[r²SCANh] R-Nb₂O₅: V/N = 13.9 Å^3/atom; vs observed: volume 14.64 Å³/atom (diffraction)
[r2SCAN meta-GGA] Cu₃MoO₆ [Pa-3]: site magnetic moment (max.) = 0.59 Bohr magnetons, J_s = 0.00 T, min(E_non-FM) − E_FM = -31 meV per magnetic atom
[r²SCAN shifted to the HSE06 gap] K₅TaO₄Cl₂ [Amm2]: absorption threshold for vertical transitions at α = 1 μm⁻¹ = 5.90 eV, calculated absorption edge offset above E_g = 0.63 eV, absorption threshold for vertical transitions at α = 10 μm⁻¹ = 7.16 eV, direct contribution to the absorption coefficient at 589 nm = 0.00 per μm, η_max of an ideal 0.5 μm thick solar cell (direct transitions only) = 0.0 %
[r2SCAN meta-GGA] Au2GaSi2 [P21/m], no spin: formation enthalpy = -0.09 eV/atom
[r2SCAN meta-GGA] Ca₄Ta₂O₉ [P-3c1]: electronic dielectric constant = 3.63, ε_ion = 8.91, refraction index = 1.91, linear birefringence = 0.032, electronic zero-frequency reflectivity R(0) = 0.097, α_e = 22.5 Å³ per formula unit
[r²SCAN+rVV10] cubic PbSe(110) on cubic La₂Zr₂O₇(110): ideal work of separation = 0.45 J m-2, shortest interfacial contact distance = 2.29 Å, interface dipole = 0.61 eV
[r²SCAN+rVV10] Ag₂SnTe₃ [Cmc2₁]: effective mass of electrons = 0.07 mₑ
[r2SCAN meta-GGA] Ca₂Ni₂Ir [C2/c]: free-carrier plasma energy without interband screening = 2.61 eV, minimum unscreened plasma energy over polarizations = 2.19 eV, first (lowest) plasmon energy = 9.62 eV, plasmonic FOM (−Re ε/Im ε) at 633 nm = 0.11, solar absorptance at zero transmittance = 46 %, visible light transmittance of a 10 nm film = 29 %
[r2SCAN meta-GGA] InGa₆Sn₂ [C2/m]: n(In 5s) per atom summed over filled states = 1.2, occupied In 5s band center relative to the Fermi level = -4.71 eV, n(In 5p) per atom summed over filled states = 1.5, occupied In 5p band center relative to the Fermi level = -4.15 eV, n(Ga 4s) per atom summed over filled states = 1.2, occupied Ga 4s band center relative to the Fermi level = -6.10 eV
[Boltzmann equation in the hybrid HSE06] Be₃PoTe₂ [P3m1], temperature: 300: orientationally averaged κ_ph at T = 300 K from the BTE with HSE06 force constants = 44.94 W/(m·K), LTC in the most thermally resistive direction at 300 K from the phonon Boltzmann equation at the HSE06 level = 28.94 W/(m·K), ratio of largest to smallest principal lattice thermal conductivity at 300 K from the phonon Boltzmann equation at the HSE06 level = 1.83, mode-averaged relative phonon linewidth ⟨Γ/ω⟩ (HSE06 + BTE, 300 K) = 0.28 %, off-diagonal fraction κ_OD/κ_L at 300 K from phonon Boltzmann transport at the HSE06 level = 0.22 %
[r2SCAN meta-GGA] VAlGe [P3₂12]: log-log slope of magnetic moment versus volume = 5.33, hydrostatic bulk modulus = 118 GPa
[DFT (PBEsol)] C40 TiSi2 [P6222]: calculated density = 4.17 g cm⁻³, energy relative to the most stable decomposition products = 15 meV per atom, density of states at the Fermi level = 0.42 per eV per atom; vs observed: TiSi2 (Fddd): density 4.13 g/cm³ (pycnometry)
[r²SCAN with HSE06 band edges] chalcopyrite ZnGeP2 [I-42d], Li on Zn's site, in the growth that favours it most: E_f(q = 0, E_F = E_VBM) = 1.23 eV, E_f(q = -1, E_F = E_VBM) = 1.26 eV
[r²SCAN+rVV10] Ca3Bi2Te6 [R-3m]: gravimetric heat capacity at constant volume (298 K) = 0.205 kJ/(kg K)
[HSEsol] Fe3Ir2PdNi6 [Pmm2]: net magnetic moment μ = 1.38 μ_B/atom
[r²SCAN and r²SCAN+rVV10] Ag₃TaTe₂Se₂ [Cmm2] (remark: signs depend on the cell's orientation): electronic EO coefficient r51^el = 1.10 pm/V, electronic EO coefficient r33^el = -1.01 pm/V, electronic EO coefficient r13^el = 1.05 pm/V, electronic EO coefficient r42^el = -0.14 pm/V, electronic EO coefficient r23^el = -0.14 pm/V
[r2SCAN meta-GGA] ordered ZnTe₀.₇₅S₀.₂₅ (210) [Pmn2₁]: E_surf = 0.30 J m-2
[HSE06 hybrid DFT] Th2O(PO4)2 [Cmce], Cl on O's site, site 4a at 0 0 0: transition level ε(+/0) measured from the VBM = 5.45 eV, transition level ε(+/0) measured down from the CBM = 1.50 eV, transition level ε(0/-) measured from the VBM = 6.46 eV, transition level ε(0/-) measured down from the CBM = 0.49 eV
[r²SCAN+rVV10 shifted to the HSE06 gap] KDyMgCl₆ [P-31c]: refractive index in the long-wavelength limit = 1.65, electronic dielectric constant = 2.73, refractive index n (λ = 589 nm) = 1.67, Δn(λ → ∞) = 0.018, birefringence Δn at 589 nm = 0.019, V_d = 46
[r²SCAN+rVV10] ordered K₀.₇₅Na₀.₂₅TlBr₂ [R-3m]: effective mass of electrons = 0.45 mₑ
[r2SCAN meta-GGA] SrRh₄Ge₆ [I-42m]: bulk modulus B_0 = 133 GPa
[r²SCAN+rVV10] C₁₄H₄N₂O₈Pb₂ [C2/c]: V/N = 11.7 Å^3/atom
[r²SCAN+rVV10] LiNO₃ [R-3c]: calculated band gap E_g = 3.67 eV
[r²SCAN+U] Ce(OH)₂F [P2₁/m]: electron DOS effective mass = 43 mₑ, effective conduction band density of states (300 K) = 7e+21 cm⁻³, energy offset of the next same-spin conduction band = 0.00 eV, splitting between the top valence band and the next same-spin band = 0.00 eV